DFT results

The Al self-interstitial (Al(i)) in ScAlN2 (Pmc21, orthorhombic) was studied in r2SCAN with HSE06 band edges (remark: further charges may be stable), where its transition level above valence band (+3/+2) equals 3.00 eV, its transition level below conduction band (+3/+2) equals 1.23 eV, its transition level above valence band (+2/+1) equals 3.40 eV, its transition level below conduction band (+2/+1) equals 0.83 eV, its transition level above valence band (+1/0) equals 4.18 eV and its transition level below conduction band (+1/0) equals 0.04 eV.
KTaO3 (Pm-3m, cubic) was studied in LDA, where its bulk modulus equals 218 GPa. When it is measured, the bulk modulus is 230 GPa.
C2N2S (Pbca, orthorhombic) (+2% biaxial strain in the (100) plane) was studied in PET-OMat-S+D3(BJ) (machine-learned potential), where its volume equals 17.5 Å³ per atom. As measured, unstrained C2N2S (Pbca) has a volume of 18.88 Å³/atom (diffraction).
MgCd3Ga5 (Fmm2, orthorhombic) (+3.6% shear strain between [100] and [001]) was studied in r2SCAN, where its mean distance to the nearest neighbour equals 2.906 Å, its shortest distance from Mg to its first shell of neighbours equals 2.922 Å and its longest distance from Mg to its first shell of neighbours equals 3.082 Å.
Within r2SCAN, ThB2O5 (C2/c, monoclinic) is found to have an elastic constant (C44) of 13.7 GPa, an elastic constant (C55) of 93.7 GPa, an elastic constant (C66) of 17.6 GPa, an elastic constant (C15) of -31.0 GPa, an elastic constant (C25) of -8.7 GPa and an elastic constant (C35) of 19.3 GPa.
Conduction electrons in RbSn2Br5 (I4/mcm, tetragonal) was studied in HSE06 + SOC, where its Seebeck coefficient at 600 K (doping 1e+18 per cm³) equals -553 μV/K, its Seebeck coefficient at 600 K (doping 1e+19 per cm³) equals -355 μV/K, its Seebeck coefficient at 600 K (doping 1e+20 per cm³) equals -164 μV/K and its Seebeck coefficient at 600 K (doping 1e+21 per cm³) equals -78 μV/K.
Within HSE06, K3Pb2NbS6 (C2/m, monoclinic) is found to have a computed least direct gap of 1.36 eV, a computed band gap with spin-orbit coupling of 1.26 eV and a computed least direct gap with spin-orbit coupling of 1.26 eV.
Cs2VCl6 (I4/mmm, tetragonal) was studied in r2SCAN+U+rVV10, where its effective density of valence states at 300 K equals 1.6e+20 per cm³, its distance to the next valence band of its spin equals 0.37 eV and its distance to the valence top of the other spin equals 0.40 eV.
Within r2SCAN, V3GaC (Cmcm, orthorhombic) is found to have a superconducting gap of 0.28 meV, a gap spread of 96 %, a London penetration depth of 89 nm, a coherence length of 130 nm, a Sommerfeld coefficient with phonon enhancement of 9.5 mJ/(K² mol of formula units) and a states of both spins at Fermi level of 0.53 per eV per atom.
Within r2SCAN, TlSb4F13 (I-4, tetragonal) is found to have an electron effective mass of 1.40 electron masses.
Within r2SCAN+rVV10, the (11-2) surface plane of GdBi7MnGe7Te20 (Cm, monoclinic) is found to have a surface energy of 0.38 J/m².
PbCdSn2Br8 (P2/m) was studied in r2SCAN+rVV10, where its band centre from the valence band top (filled shells, Sn 5s) equals -5.04 eV, its electrons per atom (filled shells, Sn 5p) equals 1.4, its electrons per atom (filled shells, Br 4p) equals 5.4 and its band centre from the valence band top (filled shells, Br 4p) equals -2.36 eV.
Within r2SCAN+rVV10, the (11-28) surface of Ca3SbBO3 (P63/mmc) is found to have a surface ionization energy of 3.71 eV.
Conduction electrons in KMgBO3 (P213, cubic) was studied in r2SCAN + SOC, where its highest power factor over relaxation time (300 K) equals 3.0 ×10¹⁰ W/(m K² s), its highest power factor over relaxation time (600 K) equals 8.5 ×10¹⁰ W/(m K² s) and its highest power factor over relaxation time (900 K) equals 15 ×10¹⁰ W/(m K² s).
Ni9O10 (P-1, triclinic) was studied in r2SCAN+U, where its formation energy equals -1.14 eV per atom.
Within r2SCAN+rVV10 with HSE06 band edges, a film of silver(III) oxide (110) on AgYTe2 (101) is found to have a valence offset (film less substrate) of -1.14 eV and a conduction offset (film less substrate) of -0.88 eV.